AuCo₂CuPt₄ (P4mm) by SevenNet-l3i5 (machine-learned potential) -> shear modulus (VRH average) 56.35 GPa, aggregate Young's modulus Y (VRH) 152.8 GPa, c11 307.8 GPa, c12 100.0 GPa, c13 149.9 GPa, c33 195.9 GPa
C5H10CuO6 (P21) by r²SCAN+rVV10 -> local magnetic moment on Cu 0.69 μ_B
C6H20N6O8Pt (P-1) by r²SCAN+rVV10 -> 5d orbital population per Pt atom (occupied states) 8.5, occupied Pt 5d band centre relative to the VBM -1.40 eV, 2p orbital population per C atom (occupied states) 2.9, occupied C 2p band centre relative to the VBM -4.69 eV, 2p orbital population per O atom (occupied states) 4.5, occupied O 2p band centre relative to the VBM -3.65 eV
WMoSSe3 (P21/m), sheet, 1 layer by PET-OMat-S+D3(BJ) (machine-learned potential) -> E_form -0.60 eV atom⁻¹
YMn2Al (Pmc21) by DFT-r2SCAN -> orbital-resolved DOS at EF for Y 4d (eV⁻¹ per Y atom) 0.28, orbital-resolved DOS at EF for Mn 3d (eV⁻¹ per Mn atom) 0.29, orbital-resolved DOS at EF for Al 3p (eV⁻¹ per Al atom) 0.17
AuBa₂Cu (P6₃/mmc) by DFT-r2SCAN -> wavenumber of the lowest-lying optical phonon at the Brillouin zone centre (negative if imaginary) 10.58 cm^-1
La3CuO2S3 (Pnma), at 600 K by DFT-r2SCAN -> κL,a 1.4 W/(m·K), κ_lat (b axis) 2.2 W/(m·K), c-axis phonon thermal conductivity kph 1.1 W/(m·K)
Nd₃O₇Ta (Cmcm) by DFT-r2SCAN -> mean atomic volume 14.3 Å³ per atom [experimental value: Nd3O7Ta (C2221): volume = 14.38 Å³/atom (298 K, diffraction)]
BiNi₃O₆ (R3) by r²SCAN+U+rVV10 -> mass density 7.55 g/cc, E_hull (compound itself excluded from the hull) 37 meV/atom, D(EF) 0.20 per eV per atom
B₆TaTi₄ (Cmmm) by DFT-r2SCAN -> G 219 GPa, Young's modulus 504 GPa
CoNiTi₂ (P4/mmm) by DFT-r2SCAN -> unscreened plasma frequency 3.67 eV, vF,rms 2.97 ×10⁵ m/s, bulk resistivity × electron mean free path 11.6 ×10⁻¹⁶ Ω m², ωp,min 3.15 eV, largest principal value of ωp 4.53 eV, ρλ along the most favorable axis 7.61 ×10⁻¹⁶ Ω m²
AgC₃O₂N₄H₃ (P1̄) by r²SCAN+rVV10 -> C44 12.2 GPa, C55 11.5 GPa, C66 16.9 GPa, C14 3.8 GPa, C15 -1.2 GPa, C16 -7.7 GPa
AlGa₃Ir₂Sc₂ (Cm) by DFT-r2SCAN -> unscreened Drude ħω_p 4.52 eV, minimum principal-axis bare plasma energy ħω_p,min 4.17 eV, lowest-energy plasmon 17.45 eV, −ε′/ε″ (633 nm) 0.17, solar absorptance of an opaque sample 42 %, luminous transmittance of a 10 nm thick film 30 %
GaIn₂Rh₂ (Immm) by DFT-r2SCAN -> unscreened Drude ħω_p 6.06 eV, minimum principal-axis bare plasma energy ħω_p,min 4.65 eV, lowest-energy plasmon 13.80 eV, −ε′/ε″ (633 nm) 0.25, solar absorptance of an opaque sample 41 %, luminous transmittance of a 10 nm thick film 43 %
GePtS (Pca2₁) by r²SCAN+rVV10 -> magnetic moment 0.00 μ_B/atom
Ag₂AlCuSc₄ (R3̄m) by DFT-r2SCAN -> distance between the nearest scandium and copper atoms 2.78 Å, distance between the nearest scandium and silver atoms 2.84 Å, distance between the nearest scandium and aluminum atoms 2.97 Å
B₄MgTa (Immm) by DFT-r2SCAN -> electronic density of states N(EF) with SO coupling 0.17 per eV per atom, SOC-corrected cohesive energy 6.17 eV atom⁻¹
O₃Rb₂V (Cmcm) by r²SCAN + spin-orbit coupling -> spin part of the magnetisation 0.11 T
MoSi2 (Pnma) by r²SCAN+SOC -> E_form -0.46 eV atom⁻¹ [experimental value: MoSi2 (I4/mmm): formation enthalpy = -31.48 kcal/mol (298 K)]
F₆PdSr (R3̄m) by r²SCAN shifted to the HSE06 gap -> n⊥c (λ = 589 nm) 1.73, nc(589 nm) 1.84
Ag₃Cd₂Sr (P6/mmm) by DFT-r2SCAN -> principal EFG component Vzz at the Sr site 3.83 ×10²¹ V/m², asymmetry parameter η of the Sr EFG tensor 0.00, modulus of the strontium nuclear quadrupole coupling e²Qq/h 28.3 MHz, highest ν_NQR(Sr) 4.71 MHz, principal EFG component Vzz at the Ag site 7.77 ×10²¹ V/m², asymmetry parameter η of the Ag EFG tensor 0.27
Ge₂Rh₂U (I4/mmm) by DFT-r2SCAN -> small-sphere absorption in water over the 400–700 nm range 17 μm²/μm³, small-sphere absorption in water over the 700–1350 nm range 4.9 μm²/μm³
Ni₅Sc₆ (Immm) by DFT-r2SCAN -> orbital-resolved DOS at EF for Sc 3d (eV⁻¹ per Sc atom) 0.61, orbital-resolved DOS at EF for Ni 3d (eV⁻¹ per Ni atom) 0.41
Fe2Co (P-3m1) by DFT-r2SCAN -> principal EFG component Vzz at the Co site 0.15 ×10²¹ V/m², asymmetry parameter η of the Co EFG tensor 0.00, modulus of the cobalt nuclear quadrupole coupling e²Qq/h 1.51 MHz, highest ν_NQR(Co) 0.325 MHz